DFT results

According to r2SCAN meta-GGA, orthorhombic Zr5Pd9P7 in No. 38 has a worst-axis resistivity scaling figure of merit ρ_0 × λ of 80.3 ×10⁻¹⁶ Ω m².

According to r2SCAN+rVV10, orthorhombic Ge4SiC3 in No. 25 (under an applied pressure of 2 GPa) has a lattice constant a of 3.358 Å, a b of 6.563 Å, a c lattice constant of 5.937 Å, a D_calc of 4.500 g/cm3, an average nearest-neighbor distance ⟨d_NN⟩ of 1.906 Å and a shortest Si–neighbor distance in the first coordination shell of 1.921 Å.

According to GGA-PBEsol, tetragonal K2NiBr4 in No. 139 (remark: doubtful) has an atomic volume of 28 Å³ per atom.

At the HSE06 hybrid DFT level, NaAlP2S6 in P-31c shows a computed energy gap of 3.6 eV.

According to r2SCAN+rVV10, monoclinic MgGeO3 (magnesium metagermanate) in No. 11 has a stiffness coefficient c46 of 13.4 GPa.

At the r2SCAN+rVV10 shifted to the HSE06 gap level, orthorhombic K4SnTe2Se2 in No. 62 shows a zero-frequency electronic refractive index of 2.14, a high-frequency dielectric constant ε_∞ of 4.60, a refractive index at a wavelength of 589 nm of 2.34, an optical birefringence (λ → ∞) of 0.070, a 589 nm birefringence of 0.164 and a direct optical absorption onset E_onset at 1 μm⁻¹ of 2.48 eV.

According to r2SCAN+rVV10, the ZrSiS/monolayer PtSe2 junction has an unrelaxed W_sep of 0.311 J/m^2, an interlayer distance of 3.14 Å, a contact work function of 4.88 eV and a change in E_vac after adding the 2D layer of 0.0974 eV.

According to a hybrid's calculation of manganese's light (HSE06 ΔSCF on r2SCAN+U's structure, scaled to measurement), triclinic KCa7GaSn6Te7O42 in No. 1 has an E_em(Mn²⁺) of 1.76 eV.

According to r2SCAN meta-GGA, tetragonal KNaNdTaO5 in No. 129 has a m*_DOS (electrons) of 0.95 m_e, a N_C (300 K) of 2.3e+19 cm^-3 and an energy distance from the lowest conduction band to the next of 0.80 eV.

According to r2SCAN with spin–orbit coupling, LaInS3 in Pnma (remark: The undoped crystal's own electrons and holes change the coefficient by 10 μV/K or more up to 10¹⁸ per cm³ at 900 K, and the second set's often at heavier doping and lower temperature too. Those values hang on the gap, and on giving electrons and holes the same relaxation time. r2SCAN usually makes a gap too narrow. HSE06 gives these bands a gap of 1.79 eV) has an intrinsic conductivity normalised by the relaxation time τ at 900 K of 0.0034 ×10¹⁸ per Ω m s.

At the rVV10 level, β-vanadia ((001) in-plane biaxial strain of -1.2%) shows an E(ε) − E(0) of 2.491 meV atom⁻¹ and an average in-plane stress (σ_xx + σ_yy)/2 (tensile > 0) of -2.878 GPa.

At the r2SCAN+rVV10 level, C9H7BrCuN3O2 in P-1 shows a formation enthalpy of -0.2 eV atom⁻¹.